{"compound": "TiMo2AlC2 MAX phase", "method": "r²SCAN", "fraction of the positive contribution to thermal expansion canceled by modes with negative Grüneisen parameters at 300 K (r2SCAN) [%]": 0.00, "orientationally averaged coefficient of linear thermal expansion αL at 300 K from fully quasiharmonic r²SCAN calculations [10⁻⁶/K]": 7.0, "observed": "linear thermal expansion coefficient 9 10⁻⁶/K (polycrystal, 98.3% dense, 350 to 1100 K)"}